When rhombohedral Sr3Bi2Se6 (space group R-3m) (-0.5% [1-100] uniaxial strain) is calculated with r2SCAN+D3(BJ)-ATM, the theoretical lowest direct bandgap is 1.030 eV. Experiment gives unstrained CdP2 (P43212) a band gap of 2.06 eV (single crystal, 300 K). When orthorhombic CdP2 (cadmium diphosphide) (space group Pna21) (-1.5% [010] uniaxial strain, lateral dimensions fixed) is calculated with evGW0@r2SCAN, the theoretical lowest direct bandgap is 2.567 eV. When monoclinic IrSiTe (space group P21/c) is calculated with HSE06, the theoretical lowest direct bandgap is 1.870 eV. When orthorhombic H3GaNF3 (space group Aem2) (+2.25% (010) biaxial strain) is calculated with PBEsol, the theoretical lowest direct bandgap is 5.457 eV. We ran HSE06 on RbCoC4O4 (space group I-4) and found that its theoretical lowest direct bandgap is 5.262 eV. When rhombohedral ZnAlNSe (space group R3m) is calculated with HSE06, the theoretical lowest direct bandgap is 0.343 eV and the hole eff. mass (directional harmonic avg.) is 0.256 m_e. We ran GW (G₀W₀@r2SCAN) on a sheet of LiH2N (space group C2/c) (3 layers) (remark: doubtful) and found that its theoretical lowest direct bandgap is 5.852 eV. When orthorhombic HfSn3O8 (space group Cmmm) (biaxially strained by -2.25% in the (100) plane, cell otherwise fixed) is calculated with PBE0@PBE, the theoretical lowest direct bandgap is 4.902 eV. When monoclinic SrHOBr (space group C2/m) is calculated with PBE0-1/3, the theoretical lowest direct bandgap is 7.137 eV. Experiment gives Mg2Si (Fm-3m) a smallest direct gap of 2.17 eV (roughly, at 77 K, by reflectivity). When antifluorite magnesium silicide is calculated with HSE06, the theoretical lowest direct bandgap is 2.572 eV. When orthorhombic Ti2Pd2GaSb (space group Ama2) is calculated with B3PW91, the theoretical lowest direct bandgap is 1.341 eV. We ran evGW0@r2SCAN on monoclinic Ag2Ga2TeSe3 (space group C2) (same cell size and shape as Ag2Al2TeSe3) and found that its theoretical lowest direct bandgap is 1.358 eV. We ran HSE06 on hexagonal Ga5C3N (space group P63mc) and found that its theoretical lowest direct bandgap is 1.313 eV. When MgPb3Se2Te2 (space group Cmmm) is calculated with HSE06, the theoretical lowest direct bandgap is 0.777 eV and the 50th-percentile optical transition energy is 3.105 eV. When chalcopyrite CuBSe2 (space group I-42d) is calculated with PBE0, the theoretical lowest direct bandgap is 3.074 eV. We ran HSE06 on monoclinic Fe2TeSeS2 (space group Pm) (+1% (100) biaxial strain) (remark: doubtful) and found that its theoretical lowest direct bandgap is 0.600 eV.